First-principles data

According to r2SCAN, La2PPd2Sn [P-6m2] has an energy above the hull (EAH) of 67 meV/atom, a crystal binding energy relative to isolated atoms of 4.93 eV atom⁻¹, an electronic density of states at the Fermi level N(EF) of 0.41 per eV per atom, an unrenormalized Sommerfeld coefficient γ0 of 5.82 mJ/(mol K²), a theoretical density of 7.46 g/cm³ and a DFT+SOC formation energy of -1.146 eV atom⁻¹.

According to a learned potential, harmonic, at constant volume, without any electrons' part, on a structure that the potential relaxed and DFT didn't, AuCl6Ge2Na [Pa-3] has a lattice specific heat Cv at 298 K (harmonic phonons, ML potential) of 232 J/(mol K).

At the PET-OMAD-S (machine-learned potential) level, AuPd [Pmma] shows a lowest zone-center optical phonon frequency (negative if imaginary) of 66.18 1/cm, an orientation-averaged linear thermal expansion coefficient αL(300 K) of 10.78 ppm/K, a Grüneisen γ(300 K) of 2.303, a constant-pressure heat capacity (Cp) at room temperature of 49.34 J/(mol K) and an entropy at 298.15 K of 78.94 J/(mol K).

According to r2SCAN, LaPd5 [P6/mmm] has a constant-volume heat capacity at 50 K of 68.4 J/(mol K), a constant-volume heat capacity at 100 K of 114.0 J/(mol K), a constant-volume heat capacity at 200 K of 138.6 J/(mol K), a constant-volume heat capacity at 298 K of 144.6 J/(mol K), a constant-volume heat capacity at 600 K of 148.2 J/(mol K) and a constant-volume heat capacity at 1000 K of 149.4 J/(mol K).

At the r2SCAN level, CaP2Pd2 [I4/mmm] shows an energy above the hull (EAH) of 0.0 meV/atom, a crystal binding energy relative to isolated atoms of 4.34 eV atom⁻¹, an electronic density of states at the Fermi level N(EF) of 0.35 per eV per atom, an unrenormalized Sommerfeld coefficient γ0 of 4.10 mJ/(mol K²) and a theoretical density of 6.28 g/cm³. Measurements on it find a Sommerfeld coefficient of 6.2 mJ/(mol K²) (by low-temperature heat capacity, on a single crystal).

At the r2SCAN level, PdAg [Pmmn] shows an energy above the hull (EAH) of 12 meV/atom, a crystal binding energy relative to isolated atoms of 3.55 eV atom⁻¹, an electronic density of states at the Fermi level N(EF) of 0.36 per eV per atom, an unrenormalized Sommerfeld coefficient γ0 of 1.68 mJ/(mol K²) and a theoretical density of 11.12 g/cm³.

According to r2SCAN, BRu6Ta2 [Fm-3m] has an energy above the hull (EAH) of 13 meV/atom, a crystal binding energy relative to isolated atoms of 7.02 eV atom⁻¹, an electronic density of states at the Fermi level N(EF) of 0.63 per eV per atom, an unrenormalized Sommerfeld coefficient γ0 of 13.32 mJ/(mol K²), a theoretical density of 13.2 g/cm³ and a DFT+SOC formation energy of -0.371 eV atom⁻¹.

At the PBEsol+DMFT level, the (001) surface of NiAu [P4/nmm] (13.9 Å film) shows an electronic heat capacity coefficient of 20.92 mJ/(mol K²).

According to r2SCAN, CaGaMg3 [P21/m] has an energy above the hull (EAH) of 29 meV/atom, a crystal binding energy relative to isolated atoms of 2.22 eV atom⁻¹, an electronic density of states at the Fermi level N(EF) of 0.43 per eV per atom, an unrenormalized Sommerfeld coefficient γ0 of 5.05 mJ/(mol K²) and a theoretical density of 2.46 g/cm³.

At the r2SCAN level, Sn-doped AuIn2 (Sn on 6/14 In sites) shows a relative formation volume of 2.28 %, an energy of formation ΔEf of -0.245 eV/atom and an energy above competing phases of 0.0074 eV/atom.

At the PBEsol+DMFT level, C4Nb2TaW [R3m] (R3m order with 20% unlike pairs) shows an electronic heat capacity coefficient of 6.104 mJ/(mol K²).

At the r2SCAN level, GaRuSc2 [P4/mmm] shows an energy above the hull (EAH) of 0.0 meV/atom, a crystal binding energy relative to isolated atoms of 5.00 eV atom⁻¹, an electronic density of states at the Fermi level N(EF) of 0.38 per eV per atom, an unrenormalized Sommerfeld coefficient γ0 of 3.64 mJ/(mol K²) and a theoretical density of 6.17 g/cm³.

According to r2SCAN, AuLaSn2 [P21/m] has an energy above the hull (EAH) of 12 meV/atom, a crystal binding energy relative to isolated atoms of 4.17 eV atom⁻¹, an electronic density of states at the Fermi level N(EF) of 0.19 per eV per atom, an unrenormalized Sommerfeld coefficient γ0 of 1.76 mJ/(mol K²), a theoretical density of 8.93 g/cm³ and a DFT+SOC formation energy of -0.714 eV atom⁻¹.

According to r2SCAN, IrPtSb4 [P21/c] has an energy above the hull (EAH) of 59 meV/atom, a crystal binding energy relative to isolated atoms of 4.25 eV atom⁻¹, an electronic density of states at the Fermi level N(EF) of 0.58 per eV per atom, an unrenormalized Sommerfeld coefficient γ0 of 8.16 mJ/(mol K²), a theoretical density of 10.69 g/cm³ and a DFT+SOC formation energy of -0.413 eV atom⁻¹.

According to PBEsol+DMFT, CuTe2Ti6 [P-62m] has an electronic heat capacity coefficient of 15.048 mJ/(mol K²).

According to r2SCAN, As2Pd5Sr [Immm] has an energy above the hull (EAH) of 13 meV/atom, a crystal binding energy relative to isolated atoms of 4.13 eV atom⁻¹, an electronic density of states at the Fermi level N(EF) of 0.67 per eV per atom, an unrenormalized Sommerfeld coefficient γ0 of 12.64 mJ/(mol K²) and a theoretical density of 8.81 g/cm³.